With r2SCAN with spin–orbit coupling, we obtain for holes in Nb₉O₂₁(PO₄) (No. 82) a Seebeck coefficient at 600 K (doping 1e+18 per cm³) of 721 μV/K, a Seebeck coefficient at 600 K (doping 1e+19 per cm³) of 523 μV/K, a Seebeck coefficient at 600 K (doping 1e+20 per cm³) of 325 μV/K and a Seebeck coefficient at 600 K (doping 1e+21 per cm³) of 134 μV/K.
With r2SCAN with spin–orbit coupling, we obtain for Pd₇Pt₄Cu (No. 164) a spin magnetisation of 0.18 T.
Calculations on BaTcO₄Cl (No. 12) with r²SCAN yield a distance to the next valence band of 0.15 eV.
Calculations on In₃AsTeSe₂ (No. 8) with r2SCAN+rVV10 yield an elastic constant (C11) of 67.1 GPa, an elastic constant (C12) of 13.5 GPa, an elastic constant (C13) of 18.9 GPa, an elastic constant (C22) of 69.3 GPa, an elastic constant (C23) of 19.3 GPa and an elastic constant (C33) of 48.6 GPa.
With LDA, we obtain for In₂AuAg (No. 225) a density of states within about 0.2 eV of the Fermi level of 0.388 states/eV per atom.
With r2SCAN with spin–orbit coupling, we obtain for holes in YBi(PO₄)₂ (No. 119) a highest power factor over relaxation time (300 K) of 16 ×10¹⁰ W/(m K² s), a highest power factor over relaxation time (600 K) of 32 ×10¹⁰ W/(m K² s) and a highest power factor over relaxation time (900 K) of 43 ×10¹⁰ W/(m K² s).
With r2SCAN+rVV10, we obtain for C₇H₇BF₃KO (No. 29) a calculated band gap of 4.2 eV.
With r²SCAN, we obtain for Mg3Hf2ZrN6 (C2/m) an elastic constant (C44) of 104 GPa, an elastic constant (C55) of 104 GPa, an elastic constant (C66) of 181 GPa, an elastic constant (C15) of 35.2 GPa, an elastic constant (C25) of -35.1 GPa and an elastic constant (C35) of 0.1 GPa.
Calculations on B8 BaO (-1% equibiaxial strain in (10-10)) with vdW-DF2 yield a volume of 22 Å³ per atom.
Calculations on HgV₂O₆ (No. 12) with r2SCANh yield a calculated band gap of 3.7 eV.
Calculations on Rh₃Sb (No. 194) with r²SCAN yield an interband ε2 (3 eV) of 18 and an interband ε2 (5 eV) of 7.4.
Calculations on Ti₆AlBi₂ (No. 189) with r²SCAN yield a mean Bader charge (Ti) of 0.88 e, a mean Bader charge (Al) of -1.87 e and a mean Bader charge (Bi) of -1.72 e.
Calculations on HfGaAlGe (No. 119) with r²SCAN yield a magnetic moment of 0.0 μB per atom.
With r²SCAN, we obtain for a He interstitial in Nb₂O₃ (No. 15) (remark: in a cell of 20 atoms) a binding energy of one added He atom of -1.63 eV and a volume that one added He atom takes up of 4.2 Å³.
With rev-vdW-DF2, we obtain for K₃CdB₅O₁₀ (No. 14) a volume of 14 Å³ per atom. Experimentally, it has a volume of 13.75 Å³/atom (296 K, diffraction).
Calculations on amorphous Ga–As–S (28 at.% Ga, 36 at.% As and 36 at.% S) with r2SCAN+rVV10 (remark: a learned potential made the glass; this method failed its lab check; its conductivities tend to be low) yield a Allen-Feldman thermal conductivity (600 K) of 0.242 W/(m K).